Simulation summary

We ran PET-OMat-S (machine-learned potential) on orthorhombic WVN$_{2}$ (Imm2) and found that its lowest optical phonon at the zone centre (negative if imaginary) is 252.4 cm⁻¹.
We ran r²SCAN on Tl3BiAs2 (R3m) and found that its volume is 28.8 Å³/atom.
We ran r²SCAN on tetragonal YbAg$_{8}$ (I4/mmm) and found that its volume is 18.5 Å³/atom.
When cubic CeB$_{6}$ (Pm$\bar{3}$m) (under uniaxial strain of -0.5% in the [111] direction) is calculated with SevenNet-l3i5 (machine-learned potential), the lowest optical phonon at the zone centre (negative if imaginary) is 149.4 cm⁻¹.
We ran r²SCAN on Si(BO3)Cl (P-1) and found that its energy of formation is -2.46 eV/atom.
We ran r²SCAN+rVV10 on hexagonal CsHgBO$_{3}$ (P$\bar{6}$) and found that its calculated band gap is 2.01 eV.
We ran r²SCAN on tetragonal LaLuIr$_{4}$P$_{4}$ (P4/mmm) and found that its net moment is 0.00 μB/atom.
When hexagonal ordered Mg$_{0.125}$Zn$_{0.875}$ (P$\bar{6}$m2) (wavelength: 532, thickness: 10) is calculated with PBEsol, the least plasma energy over polarisations is 7.27 eV, the reflectance at 532 nm is 88 %, the plasmonic quality −ε1/ε2 at 532 nm is 2.30, the lightness L* is 95, the redness a* is 0.00 and the yellowness b* is -1.
When orthorhombic K$_{2}$CuNbS$_{4}$ (Fddd) is calculated with r²SCAN+rVV10, the net moment is 0.00 μB/atom.
We ran rev-vdW-DF2 on tetragonal MgSnS$_{2}$ (P4mm) and found that its energy of formation is -0.80 eV/atom.
When BaSi (Cmcm) is calculated with r²SCAN, the density of states within about 0.2 eV of the Fermi level is 0.227 states/eV per atom, the Drude plasma energy (mean over directions) is 1.624 eV and the resistivity times mean free path, ρλ (mean over directions) is 80.17 10⁻¹⁶ Ω m².
When CuBr-IV is calculated with r²SCAN+D4, averaged at 300 K, the mean hole mass is 1.61 mₑ. Measurements on CuBr (F-43m) find a hole mass of 1.4 m_e.
We ran PBEsol on cubic LiTiAl$_{6}$ (Fm$\bar{3}$m) and found that its logarithmic mean energy of the phonons that couple is 24.0 meV and its product of λ and the phonons' mean square energy is 227 meV².
We ran LDA on GePb2C2Sn (P3m1) and found that its volume is 20.7 Å³/atom.
When orthorhombic NbO$_{2}$I (Pnma) is calculated with HSE06+D3, the calculated least direct gap is 2.02 eV, the calculated band gap with spin-orbit coupling is 1.72 eV, the density is 5.64 g/cm³ and the energy above competing phases is -32 meV/atom.
We ran PBEsol on trigonal ordered In$_{0.5}$Ga$_{0.5}$N (P3m1) and found that its hole mass (harmonic mean over directions) is 0.144 m_e, its shear modulus (Hill average) is 71.30 GPa, its Young's modulus (Hill average) is 185.5 GPa, its elastic constant C11 is 250.6 GPa and its elastic constant C12 is 107.7 GPa.
When tetragonal Ba$_{3}$SnS$_{5}$ (I4/mcm) is calculated with HSEsol, the calculated least direct gap is 2.71 eV, the calculated band gap with spin-orbit coupling is 2.72 eV, the density is 4.61 g/cm³ and the energy above competing phases is 29 meV/atom.
When LuSBr (Pnma) is calculated with r²SCANh, the energy of formation is -2.20 eV/atom.
When orthorhombic YBO$_{2}$Se (Cmc2$_{1}$) is calculated with r²SCAN, the density is 3.60 g/cm³, the energy above competing phases is -2 meV/atom and the cohesive energy is 6.42 eV/atom.
When trigonal Mg$_{3}$Sb$_{2}$ (P$\bar{3}$m1) (under uniaxial strain of +2% in the [11$\bar{2}$0] direction) is calculated with PBEsol, the lowest optical phonon at the zone centre (negative if imaginary) is 72.94 cm⁻¹.
When CsNaHfF6 (F-43m) is calculated with r²SCAN+rVV10, the static permittivity is 5.0.
When BaAl2As2O7 (R32) is calculated with r²SCAN, the energy of formation is -2.54 eV/atom.
When tetragonal Cu$_{3}$VO$_{4}$ (I$\bar{4}$2m) is calculated with HSE06, the net moment is 0.00 μB/atom.
We ran PET-OMAD on tetragonal CaIrSi$_{3}$ (I4mm) and found that its rise of pressure for each kelvin at fixed volume and 300 K by a learned potential is 4.74 MPa/K.
When tetragonal LaTc$_{2}$Si$_{2}$B (P4/mmm) is calculated with r²SCAN, the volume is 16.1 Å³/atom.
We ran PET-OMAD-S (machine-learned potential) on tetragonal Sr$_{2}$Bi (I4/mmm) (remark: without LO-TO splitting) and found that its top optical phonon is 139 cm-1.
When a slab model of the (001) surface of AuCuFe$_{2}$Bi$_{2}$ (~8 Å thick) is calculated with PBEsol, the work function is 3.90 eV.
We ran r²SCAN on orthorhombic Ti$_{5}$GeAs$_{2}$ (Cmcm) (remark: the magnetic order is undecided) and found that its net moment is 0.08 μB/atom.
We ran PBEsol on Cs2GeF6 (Fm-3m) and found that its lowest optical phonon at the zone centre (negative if imaginary) is 61.03 cm⁻¹.
When tetragonal Na$_{2}$C$_{2}$ (I4$_{1}$/acd) is calculated with r²SCAN, the highest vibration at Γ, without the longitudinal shift is 1905 cm⁻¹, the strongest Raman line between 120 and 400 cm⁻¹ is 236 cm⁻¹, the scattering efficiency of the strongest Raman line between 120 and 400 cm⁻¹ is 91.8 10⁻⁹ per cm and steradian, the scattering efficiency of all the Raman lines between 120 and 400 cm⁻¹, longitudinal ones aside is 250.6 10⁻⁹ per cm and steradian and the share of the strongest Raman line between 120 and 400 cm⁻¹ in the spectrum's area is 23 %. Measurements on it find a highest zone-centre phonon of 1845 cm⁻¹ (powder, Raman).
When monoclinic KCl$_{3}$ (P2$_{1}$) is calculated with r²SCAN+rVV10, the calculated least direct gap is 2.96 eV.
We ran r²SCAN+D4 on orthorhombic LaO(IO$_{3}$) (Pca2$_{1}$) and found that its density is 5.88 g/cm³ and its energy above competing phases is -4 meV/atom.